DFT results

Calculations on HfPdAu4 (space group C2/m) with r2SCAN yield an energy above the convex hull of 46 meV atom⁻¹, an E_coh of 4.42 eV per atom, a DOS at the Fermi level of 0.30 per eV per atom, a band-structure Sommerfeld coefficient γ_band of 4.32 mJ/(mol K²), a ρ of 17.19 g/cm3 and an E_form (SOC) of -0.420 eV per atom.
With r2SCAN, we obtain for Cu2HfSi (space group Cmcm, orthorhombic) an energy above the convex hull of 76 meV atom⁻¹, an E_coh of 5.11 eV per atom, a DOS at the Fermi level of 0.30 per eV per atom, a band-structure Sommerfeld coefficient γ_band of 2.84 mJ/(mol K²), a ρ of 9.75 g/cm3 and an E_form (SOC) of -0.402 eV per atom.
With r2SCAN, we obtain for Ba3Rh2Zn4 (space group C2/m, monoclinic) an energy above the convex hull of 77 meV atom⁻¹, an E_coh of 2.84 eV per atom, a DOS at the Fermi level of 0.47 per eV per atom, a band-structure Sommerfeld coefficient γ_band of 10.08 mJ/(mol K²) and a ρ of 6.14 g/cm3.
Calculations on Y2FePtC (space group P4/mmm, tetragonal) with r2SCAN yield an energy above the convex hull of 62 meV atom⁻¹, an E_coh of 5.90 eV per atom, a DOS at the Fermi level of 0.50 per eV per atom, a band-structure Sommerfeld coefficient γ_band of 5.90 mJ/(mol K²), a ρ of 8.15 g/cm3 and an E_form (SOC) of -0.647 eV per atom.
Calculations on CaZrZn2 (space group P4/mmm, tetragonal) with r2SCAN yield an energy above the convex hull of 50 meV atom⁻¹, an E_coh of 2.92 eV per atom, a DOS at the Fermi level of 0.41 per eV per atom, a band-structure Sommerfeld coefficient γ_band of 3.88 mJ/(mol K²) and a ρ of 5.20 g/cm3.
With r2SCAN, we obtain for LaY2Mg3Ir3 (space group Amm2) an energy above the convex hull of 14 meV atom⁻¹, an E_coh of 4.98 eV per atom, a DOS at the Fermi level of 0.51 per eV per atom, a band-structure Sommerfeld coefficient γ_band of 10.89 mJ/(mol K²), a ρ of 8.45 g/cm3 and an E_form (SOC) of -0.655 eV per atom.
With r2SCAN, we obtain for Ca4NiCu3 (space group Pmm2, orthorhombic) an energy above the convex hull of 15 meV atom⁻¹, an E_coh of 3.18 eV per atom, a DOS at the Fermi level of 0.42 per eV per atom, a band-structure Sommerfeld coefficient γ_band of 8.00 mJ/(mol K²) and a ρ of 3.69 g/cm3.
Calculations on EuY2UN4 (space group P21/m) with r2SCAN yield an energy above the convex hull of 34 meV atom⁻¹, an E_coh of 6.10 eV per atom, a DOS at the Fermi level of 0.33 per eV per atom, a band-structure Sommerfeld coefficient γ_band of 6.32 mJ/(mol K²), a ρ of 8.58 g/cm3 and an E_form (SOC) of -1.742 eV per atom.
Calculations on Ba5Mg2Zn (space group Pbam, orthorhombic) with r2SCAN yield an energy above the convex hull of 44 meV atom⁻¹, an E_coh of 1.93 eV per atom, a DOS at the Fermi level of 0.96 per eV per atom, a band-structure Sommerfeld coefficient γ_band of 18.00 mJ/(mol K²) and a ρ of 3.72 g/cm3.
Calculations on UNpSbN2 (space group I4mm, tetragonal) with r2SCAN yield an energy above the convex hull of 0.0 meV atom⁻¹, an E_coh of 5.87 eV per atom, a DOS at the Fermi level of 0.10 per eV per atom, a band-structure Sommerfeld coefficient γ_band of 1.15 mJ/(mol K²), a ρ of 10.89 g/cm3 and an E_form (SOC) of -1.499 eV per atom.
With r2SCAN, we obtain for LaTaB4 (space group P6/mmm, hexagonal) an energy above the convex hull of 52 meV atom⁻¹, an E_coh of 6.74 eV per atom, a DOS at the Fermi level of 0.15 per eV per atom, a band-structure Sommerfeld coefficient γ_band of 2.04 mJ/(mol K²), a ρ of 9.02 g/cm3 and an E_form (SOC) of -0.630 eV per atom.
Calculations on BaYPt (space group P4/nmm, tetragonal) with r2SCAN yield an energy above the convex hull of 73 meV atom⁻¹, an E_coh of 4.77 eV per atom, a DOS at the Fermi level of 1.15 per eV per atom, a band-structure Sommerfeld coefficient γ_band of 8.16 mJ/(mol K²), a ρ of 7.42 g/cm3 and an E_form (SOC) of -0.813 eV per atom.
With r2SCAN, we obtain for Ba3Zn2NpO9 (space group P-3m1, trigonal) an energy above the convex hull of 74 meV atom⁻¹, an E_coh of 5.12 eV per atom, a DOS at the Fermi level of 0.13 per eV per atom, a band-structure Sommerfeld coefficient γ_band of 4.5 mJ/(mol K²), a ρ of 7.19 g/cm3 and an E_form (SOC) of -2.550 eV per atom.
Calculations on TiSb (titanium monoantimonide) (space group P213, cubic) with r2SCAN yield an energy above the convex hull of 34 meV atom⁻¹, an E_coh of 4.15 eV per atom, a DOS at the Fermi level of 0.53 per eV per atom, a band-structure Sommerfeld coefficient γ_band of 2.50 mJ/(mol K²), a ρ of 7.18 g/cm3 and an E_form (SOC) of -0.531 eV per atom. Measurements on TiSb (P63/mmc) find a formation enthalpy of -126.6 kJ/mol, or -0.6561 eV/atom (powder, 298 K, high-temperature direct synthesis calorimetry).
Calculations on ZrMnNi (space group Amm2, orthorhombic) with r2SCAN yield an energy above the convex hull of 29 meV atom⁻¹, an E_coh of 4.82 eV per atom, a DOS at the Fermi level of 0.61 per eV per atom, a band-structure Sommerfeld coefficient γ_band of 4.32 mJ/(mol K²) and a ρ of 7.45 g/cm3.
With r2SCAN+rVV10, we obtain for AgSb2 (space group P-3m1, trigonal) an energy above the convex hull of 119 meV atom⁻¹, an E_coh of 2.80 eV per atom, a DOS at the Fermi level of 0.38 per eV per atom, a band-structure Sommerfeld coefficient γ_band of 2.70 mJ/(mol K²), a ρ of 7.72 g/cm3 and an E_form (SOC) of 0.122 eV per atom.
With r2SCAN, we obtain for Ti3NbZn2 (space group Cmmm, orthorhombic) an energy above the convex hull of 47 meV atom⁻¹, an E_coh of 4.04 eV per atom, a DOS at the Fermi level of 0.95 per eV per atom, a band-structure Sommerfeld coefficient γ_band of 13.38 mJ/(mol K²) and a ρ of 6.34 g/cm3.
Calculations on Y8SiTe4Se3 (space group R-3m, rhombohedral) with r2SCAN+rVV10 yield an energy above the convex hull of 12 meV atom⁻¹, an E_coh of 5.33 eV per atom, a DOS at the Fermi level of 0.39 per eV per atom, a band-structure Sommerfeld coefficient γ_band of 14.9 mJ/(mol K²), a ρ of 5.82 g/cm3 and an E_form (SOC) of -1.721 eV per atom.
Calculations on Zr3Fe2Si4 (space group C2/m, monoclinic) with r2SCAN yield an energy above the convex hull of 44 meV atom⁻¹, an E_coh of 5.71 eV per atom, a DOS at the Fermi level of 0.43 per eV per atom, a band-structure Sommerfeld coefficient γ_band of 9.18 mJ/(mol K²) and a ρ of 5.89 g/cm3.
With r2SCAN, we obtain for La3Co2Ni7 (space group R-3m) an energy above the convex hull of 59 meV atom⁻¹, an E_coh of 4.66 eV per atom, a DOS at the Fermi level of 0.84 per eV per atom, a band-structure Sommerfeld coefficient γ_band of 23.8 mJ/(mol K²) and a ρ of 8.64 g/cm3.
With r2SCAN, we obtain for Co5ZnAl2B2 (space group P4/mbm) an energy above the convex hull of 47 meV atom⁻¹, an E_coh of 4.76 eV per atom, a DOS at the Fermi level of 0.27 per eV per atom, a band-structure Sommerfeld coefficient γ_band of 6.4 mJ/(mol K²) and a ρ of 7.23 g/cm3.
With r2SCAN, we obtain for MnAs2 (space group C2/m) an energy above the convex hull of 209 meV atom⁻¹, an E_coh of 3.08 eV per atom, a DOS at the Fermi level of 0.34 per eV per atom, a band-structure Sommerfeld coefficient γ_band of 2.40 mJ/(mol K²) and a ρ of 6.68 g/cm3.
With r2SCAN, we obtain for LaRhGa2 (space group Cmmm) an energy above the convex hull of 41 meV atom⁻¹, an E_coh of 4.59 eV per atom, a DOS at the Fermi level of 0.68 per eV per atom, a band-structure Sommerfeld coefficient γ_band of 6.40 mJ/(mol K²) and a ρ of 7.60 g/cm3.
Calculations on Pd7Al2Si2 (space group Imm2) with r2SCAN yield an energy above the convex hull of 65 meV atom⁻¹, an E_coh of 4.81 eV per atom, a DOS at the Fermi level of 0.22 per eV per atom, a band-structure Sommerfeld coefficient γ_band of 5.6 mJ/(mol K²) and a ρ of 8.86 g/cm3.